- PbInBr2Cl (Cmcm): r2SCAN+rVV10 mean net atomic charge of Pb from Bader analysis 1.24 e, mean net atomic charge of In from Bader analysis 0.78 e, mean net atomic charge of Br from Bader analysis -0.65 e, mean net atomic charge of Cl from Bader analysis -0.71 e
- La2Co2O5 (C2/c): DFT (PBEsol) ΔE_f -2.3 eV per atom
- Mn2TiSe6 (C2/m): r2SCAN+rVV10 B/G 1.92, longitudinal speed of sound 3.25 km/s, shear-wave speed c_s 1.80 km/s, v_m 2.01 km/s, Θ_D 214 K, lower limit of lattice thermal conductivity 0.49 W/(m·K)
- C10H6F6N2O2 (P-1), pressure: 4 GPa: r2SCAN+D3(BJ) lattice parameter a 4.970 Å, lattice constant b 4.668 Å, lattice constant c 9.433 Å, mass density 2.280 g cm⁻³, mean nearest-neighbour distance 1.193 Å, shortest C–neighbor distance in the first coordination shell 1.072 Å [experiment: C10H6F6N2O2 (P-1): a = 5.09, b = 5.416, c = 10.141 Å (single crystal, 294 K, single-crystal diffraction, on the paper's own axes)]
- Pd3Au (Pmmn): r2SCAN meta-GGA orbital-resolved DOS at E_F for Pd 4d (eV⁻¹ per Pd atom) 1.31, orbital-resolved DOS at E_F for Au 5d (eV⁻¹ per Au atom) 0.34
- CaCuP2O7 (P-1): r2SCAN shifted to the HSE06 gap principal refractive index at 589 nm (axis inclined 27° to c) 1.63, principal refractive index at 589 nm (32° from a) 1.72, index of refraction at 7° to the b-axis for a wavelength of 589 nm 1.77
- Y3Rh2 (R-3): r2SCAN meta-GGA ΔE_f -0.8 eV per atom
- Fe2TiSi (Fm-3m): r2SCAN meta-GGA dE_g/dP 4.1 meV/GPa, computed band gap volume deformation potential -1.03 eV, computed volume deformation potential of the minimum direct band gap -1.11 eV, bulk modulus −V(∂P/∂V) 251 GPa
- Ag3Sn (Pm-3m): r2SCAN+rVV10 cell volume per atom 18 Å3/atom [experiment: Ag3Sn (Pmmn): volume 18.49 Å³/atom (diffraction)]
- WNiP (P-62m), -2.4% uniaxial strain along [0001]: PBEsol+DMFT long-time d-shell moment in the paramagnet (maximum over sites) 0.061 Bohr magnetons, largest equal-time local magnetic moment of any d shell 0.987 Bohr magnetons, mass enhancement m*/m 1.080
- AgP15 (P-1), Ge_P center, on the 2i (0.37, 0.55, 0.63) site: r2SCAN+rVV10 with HSE06 band edges E_ZPL (electron capture, initial charge 0) 0.97 eV, E_rel (e⁻ capture at q = 0) 0.10 eV, average phonon energy ⟨ħω⟩ for electron trapping at a defect of charge 0 29 meV, lower bound on the Huang–Rhys factor S for electron capture in charge state 0 3.5, classical barrier for nonradiative electron capture in the 0 charge state 1.81 eV, PL peak position for radiative electron capture by the 0 charge state 0.86 eV
- Cr3W3Os2S8 (P1): r2SCAN+rVV10 (remark: doubtful: it includes the strain energy of another functional's geometry) ΔE_mix vs. P-1 W3OsS4 and P-1 Cr3OsS4 5.460 meV/atom
- RhPtAl2 (P4/mmm): HSE06 hybrid DFT lowest ω_opt(Γ) (< 0 if imaginary) 98.49 cm-1
- Rb2KFeF6 (Fm-3m), (111) face, half a layer of K termination above Rb, from the bulk band edges: HSE06 hybrid DFT valence band maximum below the vacuum level 6.2 eV
- BaAgP (P63/mmc): r2SCAN+rVV10 B/G 1.57, longitudinal speed of sound 4.28 km/s, shear-wave speed c_s 2.51 km/s, v_m 2.78 km/s, Θ_D 281 K, lower limit of lattice thermal conductivity 0.59 W/(m·K)
- ZrBr2I2 (C2/c): PET-OMat-S+D3(BJ) (machine-learned potential) ΔE_f -1.5 eV per atom
- Y4Cu3O4S4 (I-42m): r2SCAN meta-GGA C11 178 GPa, C12 64.5 GPa, C13 59.3 GPa, C33 109 GPa, C44 30.7 GPa, C66 60.2 GPa
- copper(II) hexafluoroarsenate (Cu(AsF6)2) (P-1): r2SCAN+rVV10 incompressibility 29 GPa
- BaMo2O2(P2O7)2 (P21/c): r2SCAN+U computed bandgap 2.8 eV
- Sr2PdCu6Si (R-3m): r2SCAN meta-GGA average QTAIM atomic volume of Sr 20.5 Å^3, average QTAIM atomic volume of Pd 25.5 Å^3, average QTAIM atomic volume of Cu 16.9 Å^3, average QTAIM atomic volume of Si 17.5 Å^3
- Y3Ni6Al2 (Im-3m): r2SCAN meta-GGA highest phonon energy ħω_max 43 meV
- KGa3 (I-4m2): r2SCAN meta-GGA electronic part of the relative permittivity (ε_el) 25.8, ionic dielectric constant 3.95, refractive index 5.08, linear birefringence 0.782, sub-bandgap reflectance 0.451, electronic polarizability 20.3 Å³ per formula unit
- Sc4Ag3Ga (P4/mmm): r2SCAN meta-GGA C11 116 GPa, C12 73.4 GPa, C13 76.5 GPa, C33 111 GPa, C44 55.3 GPa, C66 52.1 GPa
- Cd2Zn3S2Se3 (Cm): DFT (PBEsol) lattice parameter a 6.970 Å, lattice constant b 4.032 Å, lattice constant c 16.75 Å, mass density 5.143 g cm⁻³, mean nearest-neighbour distance 2.428 Å, average distance from S to its 4 nearest neighbors 2.448 Å